Calculated properties

We ran r2SCAN+rVV10 on amorphous Sn44Ga29Si27 oxide (remark: a learned potential made the glass) and found that its density is 5.088 g/cm^3, its elastic modulus (E) is 106.748 GPa, its average cation CN is 4.952, its avg. bond length is 1.923 Å and its formation energy E_f is -2.103 eV atom⁻¹.
When B9C2N9 in R3m is calculated with DFT-PBEsol, the density is 3.52 g/cm^3.
When VCoCa2O6 in P21/c, no. 14 is calculated with r2SCAN+U, the density is 4.64 g/cm^3 and the energy relative to competing phases is 90 meV atom⁻¹.
When Cu2Nb5 in I4/mmm, no. 139 is calculated with DFT-r2SCAN, the density is 8.575 g/cm^3, the avg. NN distance rNN is 2.724 Å, the a-axis length is 3.285 Å, the lattice constant c is 21.23 Å and the ⟨dNN⟩ (Cu site, 14-fold coordination) is 2.877 Å.
When Ti4H9 in I4/mmm is calculated with DFT-r2SCAN, the density is 3.86 g/cm^3, the energy relative to competing phases is 46 meV atom⁻¹, the cohesive energy of the solid is 3.52 eV atom⁻¹ and the electronic DOS g(EF) is 0.46 per eV per atom.
We ran DFT-PBEsol on MgCdZn2 in I-4m2 and found that its density is 6.389 g/cm^3, its avg. NN distance rNN is 2.907 Å, its a-axis length is 4.112 Å, its lattice constant c is 8.223 Å and its ⟨dNN⟩ (Cd site, 12-fold coordination) is 2.908 Å.
We ran DFT-r2SCAN on SnRaF6 in F-43m, no. 216 and found that its density is 5.02 g/cm^3, its energy relative to competing phases is 115 meV atom⁻¹ and its cohesive energy of the solid is 4.49 eV atom⁻¹.
We ran DFT-HSE06 on Sc2InAlN4 in P3m1 and found that its density is 4.401 g/cm^3, its avg. NN distance rNN is 2.023 Å, its a-axis length is 3.428 Å, its lattice constant c is 10.67 Å and its ⟨dNN⟩ (In site, 4-fold coordination) is 2.137 Å.
When SnGaAu5 in P4/mmm, no. 123 is calculated with DFT-r2SCAN (remark: elastically unstable), the density is 14.6 g/cm^3.
We ran DFT-r2SCAN on ScPt2CuO6 in Cmmm, no. 65 and found that its density is 8.76 g/cm^3, its energy relative to competing phases is 117 meV atom⁻¹, its cohesive energy of the solid is 5.01 eV atom⁻¹ and its electronic DOS g(EF) is 0.23 per eV per atom.
When glassy Si0.82Y0.18O1.51N0.267 is calculated with a learned potential, the density is 2.907 g/cm^3, the total atom concentration is 72.630 atoms/nm³ and the average cation coordination is 4.397.
When Au2Sr4O in P21/m, no. 11 is calculated with DFT-r2SCAN, the density is 5.654 g/cm^3, the avg. NN distance rNN is 2.592 Å, the a-axis length is 7.218 Å, the b-axis length is 7.514 Å, the lattice constant c is 8.614 Å and the conventional unit cell angle β is 107.1 deg.
We ran r2SCAN+rVV10 on K2NaInSb2 in Cmce and found that its density is 3.82 g/cm^3, its energy relative to competing phases is -72 meV atom⁻¹ and its cohesive energy of the solid is 2.49 eV atom⁻¹. Measurements on K2NaInSb2 (phase not stated) find a density of 3.784 g/cm³ (calculated from X-ray cell).
We ran r2SCAN+rVV10 on glassy (Ga2O3)0.46(ZnO)0.467(MgO)0.073 (remark: a learned potential made the glass) and found that its density is 5.13 g/cm^3.
We ran r2SCAN+rVV10 on glassy (SiO2)0.525(B2O3)0.181(GeO2)0.225(Al2O3)0.069 (remark: a learned potential made the glass) and found that its density is 2.480 g/cm^3, its elastic modulus (E) is 53.412 GPa, its average cation CN is 3.712, its avg. bond length is 1.599 Å and its formation energy E_f is -2.627 eV atom⁻¹.
We ran DFT-r2SCAN on CuYP2 in P4/nmm, no. 129 and found that its density is 5.28 g/cm^3.
When Al2Fe21B6 in Fm-3m, no. 225 is calculated with DFT-r2SCAN, the density is 7.05 g/cm^3.
When Co7FeLi8Ge8 in P-4m2, no. 115 is calculated with DFT-r2SCAN, the density is 5.23 g/cm^3, the energy relative to competing phases is 44 meV atom⁻¹, the cohesive energy of the solid is 3.60 eV atom⁻¹ and the electronic DOS g(EF) is 0.28 per eV per atom.
We ran r2SCAN+U on TaOsCu2O6 in R-3, no. 148 and found that its density is 9.18 g/cm^3 and its electronic DOS g(EF) is 0.059 per eV per atom.
We ran r2SCAN+rVV10 on Mg2CoSe3 in P2/m and found that its density is 4.62 g/cm^3, its energy relative to competing phases is 98 meV atom⁻¹ and its cohesive energy of the solid is 3.77 eV atom⁻¹.
We ran DFT-r2SCAN on Pt4VCa2Ge3 in P-4m2, no. 115 and found that its density is 10.2 g/cm^3.
When ThBa2S4 in Pbam, no. 55 is calculated with DFT-r2SCAN, the density is 4.88 g/cm^3, the energy relative to competing phases is -3 meV atom⁻¹ and the cohesive energy of the solid is 5.53 eV atom⁻¹.
When LaRbO2 in R-3m, no. 166 is calculated with DFT-PBEsol, the density is 5.517 g/cm^3, the avg. NN distance rNN is 2.576 Å, the a-axis length is 3.711 Å, the lattice constant c is 19.41 Å and the ⟨dNN⟩ (La site, 6-fold coordination) is 2.445 Å. As measured, LaRbO2 (R-3m) has a = 3.739, c = 19.64 Å (diffraction).
We ran r2SCAN+rVV10 on Sc2Mn2Se5 in Cm, no. 8 and found that its density is 5.00 g/cm^3, its energy relative to competing phases is 22 meV atom⁻¹ and its cohesive energy of the solid is 4.70 eV atom⁻¹.
When TaTiGe in Fmmm is calculated with DFT-r2SCAN, the density is 10.14 g/cm^3, the avg. NN distance rNN is 2.637 Å, the a-axis length is 5.146 Å, the b-axis length is 8.731 Å, the lattice constant c is 8.785 Å and the ⟨dNN⟩ (Ti site, 15-fold coordination) is 3.041 Å.
We ran DFT-r2SCAN on Al3MnZn2S8 in R-3m, no. 166 and found that its density is 3.44 g/cm^3.
We ran r2SCAN+rVV10 on glassy Ge33Se37S30 (remark: a learned potential made the glass) and found that its density is 3.52 g/cm^3.
When Sc8CoSn2 in Immm is calculated with DFT-r2SCAN, the density is 4.50 g/cm^3.
When Fe2Mn2Nb2Si5 in Ibam, no. 72 is calculated with DFT-r2SCAN, the density is 6.40 g/cm^3, the energy relative to competing phases is 27 meV atom⁻¹, the cohesive energy of the solid is 5.18 eV atom⁻¹ and the electronic DOS g(EF) is 0.43 per eV per atom.
We ran DFT-r2SCAN on TlO2H in Pmn21, no. 31 and found that its density is 8.72 g/cm^3, its energy relative to competing phases is 0 meV atom⁻¹ and its cohesive energy of the solid is 3.41 eV atom⁻¹.
We ran r2SCAN+rVV10 on glassy (HfO2)0.75(MgO)0.25 (remark: a learned potential made the glass) and found that its density is 8.394 g/cm^3, its elastic modulus (E) is 144.510 GPa, its average cation CN is 6.056, its avg. bond length is 2.091 Å and its formation energy E_f is -3.582 eV atom⁻¹.
When MoSc in Pm-3m, no. 221 is calculated with DFT-r2SCAN, the density is 6.23 g/cm^3, the energy relative to competing phases is 433 meV atom⁻¹, the cohesive energy of the solid is 4.40 eV atom⁻¹ and the electronic DOS g(EF) is 1.42 per eV per atom.